DFT results

Ti12Sn3Sb (titanium tin antimonide) (No. 47)
functional: r²SCAN
mean atomic volume: 18.2 A^3/atom

NaLa2GaS5 (sodium lanthanum gallium sulfide) (No. 36)
functional: r²SCAN
S 3p PDOS per atom integrated over occupied states: 4.8
occupied S 3p band centre relative to the VBM: -1.94 eV

Mg5ZnO6 (magnesium zinc oxide) (No. 12)
functional: HSE06 with spin-orbit coupling where it matters, over all directions
electron band mass: 0.35 mₑ

Na2MgC2O6 (No. 166)
functional: HSE06+BSE
binding energy of the lowest Q = 0 exciton: 2.301 eV
n(589 nm) with excitonic effects: 1.642
lab value: Na2MgC2O6 (R-3): refractive index 1.605 (at 589 nm, in the basal plane)

LaCm2N3 (No. 12)
functional: r²SCAN
closest curium–nitrogen separation: 2.50 Å
shortest La–N distance: 2.61 Å

Ba3SiO5 (tribarium silicate) (No. 140), aluminum replacing silicon, in the growth regime where the defect forms most readily
functional: r2SCAN with HSE06 band edges
remark: further charges may be stable
defect formation energy at mid-gap: -1.53 eV

Sr-Zn-In compound Sr3ZnIn (No. 63)
functional: r²SCAN
total e–ph coupling constant: 0.33
partial λ of the lowest three phonon branches relative to λ_tot: 26 %
superconducting transition temperature: 0.00 K
anisotropic superconducting transition temperature: 0.00 K
phonon-enhanced Sommerfeld coefficient: 9.9 mJ/(K² mol of formula units)
N_↑(EF) + N_↓(EF): 0.63 per eV per atom

SrAuScS3 (strontium gold scandium sulfide) (No. 62)
functional: r²SCAN
E_above_hull: 105 meV/atom
cohesion energy: 4.70 eV atom⁻¹
mass density: 5.43 g/cc
spin-orbit-corrected formation energy per atom: -1.681 eV atom⁻¹